compound, space group, case, observed, functional, result
delafossite CuScO2, R-3m, -, -, r²SCAN, Frohlich mass (hole) 2.5 mₑ; Fröhlich effective mass for electrons 0.83 mₑ
ZrNi6Ge6, P6/mmm, -, -, r²SCAN, volume per atom 13.3 A^3/atom
C12H18Co3N4O18, P-1, -, -, HSE06, calculated bandgap 3.03 eV
Li2HgGeO4, I-42m, -, -, r²SCAN+rVV10, net magnetic moment μ 0.00 μB per atom
SbS2, C2/m, (001) plane strained biaxially by +3%, -, r²SCAN+D3(BJ), electron effective mass 0.83 mₑ
ZnMo2F8, P-1, -, -, r²SCAN+U, bulk modulus B 33 GPa
Ni3CuBe2, P4/mmm, -, -, r²SCAN+rVV10, density 7.65 g/cm3; decomposition energy ΔEd (compound minus competing phases) 10 meV/atom; cohesive energy 4.73 eV per atom; density of states at the Fermi energy 0.32 per eV per atom
Ni3Al4, R-3m, -, -, optB88-vdW, calculated bandgap 0.00 eV
NaCN, Pnma, -, NaCN (Fm-3m): density = 1.6 g/cm³ (298 K), r²SCAN, density 1.030 g/cm3; average nearest-neighbor distance ⟨dNN⟩ 1.587 Å; cell length a 9.862 Å; lattice parameter b 4.278 Å; unit-cell parameter c 7.493 Å; mean nearest-neighbour (NN) distance of sodium for a coordination number of 4 2.454 Å
HfRhPdAg, Pmmm, -, -, r²SCAN, density 12.83 g/cm3; average nearest-neighbor distance ⟨dNN⟩ 2.743 Å; cell length a 3.707 Å; lattice parameter b 4.044 Å; unit-cell parameter c 4.281 Å; average of the 12 shortest interatomic distances from the Hf site 2.840 Å
Y6Bi3As2Te, C2/m, -, -, r²SCAN+rVV10, real part of the dielectric function at 633 nm 9.3; imaginary part of the dielectric function at 633 nm 11
KPtGe2, Cmcm, -, -, r²SCAN, number of electrons in occupied 4p states per Ge atom 2.7; occupied Ge 4p band center relative to the Fermi level -3.05 eV
AgCuAl2Te4, I-4, -, -, r²SCAN+rVV10 and r²SCAN, single-crystal elastic constant C16 0.1 GPa
Pb5Zr2Ti3O15, Pmm2, -, -, r²SCANh, net magnetic moment μ 0.00 μB per atom
GdZn2CoN16H32Cl8, P2/m, -, -, HSE06, calculated bandgap 1.25 eV
BaIn2Te2Se2, Cccm, -, -, r²SCAN+rVV10, calculated bandgap 1.81 eV
Tl3Dy3HfS8, R-3m, -, -, r²SCAN+rVV10, E(VB) − E(VB−1) 0.65 eV
Cu2MgSnTe4, I-42m, Sb replacing Sn, -, r²SCAN+rVV10 with HSE06 band edges, (+/0) level relative to the valence band maximum 0.41 eV; (+/0) level's depth below the conduction band minimum 0.52 eV; (0/-) level relative to the valence band maximum 0.84 eV; (0/-) level's depth below the conduction band minimum 0.09 eV
Mg8Bi, I4/mmm, -, -, r²SCAN, Bader partial charge averaged over Mg sites 0.32 e; Bader partial charge averaged over Bi sites -2.54 e
Cr2N, I41/amd, -, -, r²SCAN, "abs. cross section per particle volume (small sphere in water, 400–700 nm) 15 μm²/μm³; abs. cross section per particle volume (small sphere in water, 700–1350 nm) 5.3 μm²/μm³"
CsMgCrCl6, P312, -, -, r²SCAN+U+rVV10 shifted to the HSE06 gap, lowest photon energy with direct absorption coefficient α_dir ≥ 1 μm⁻¹ 4.21 eV; calculated absorption onset relative to the band gap 0.03 eV; lowest photon energy with direct absorption coefficient α_dir ≥ 10 μm⁻¹ 4.34 eV; direct absorption coefficient at 589 nm 0.00 per μm; ideal solar cell efficiency for a 0.5 μm thick absorber with direct absorption only 0.0 %
HfTaFe2Ga10, I4/mmm, -, -, r²SCAN, density of states within about 0.4 eV of the Fermi energy 0.402 states/eV per atom; enthalpy of mixing ΔH_mix from the P4/mmm end members TaFeGa5 and HfFeGa5 -0.110 meV/atom
CsCu2Cl3, Cmcm, -, "CsCu2Cl3 (Cmcm): optical gap = 4.33 eV (film, 90 K, optical absorption)", G₀W₀@HSE06, smallest direct quasiparticle gap from G0W0 on top of HSE06 3.99 eV; excess of the smallest direct quasiparticle bandgap over the fundamental one in one-shot GW from HSE06 0.00 eV
ScZr2Sn2, P4/mbm, -, -, r²SCAN, "Drude plasma frequency 2.05 eV; square root of the mean-square Fermi velocity 2.61 ×10⁵ m/s; figure of merit ρ0λ 32.2 ×10⁻¹⁶ Ω m²; minimum unscreened plasma frequency 1.69 eV; ωp,max 2.63 eV; ρλ product along the best axis 18.6 ×10⁻¹⁶ Ω m²"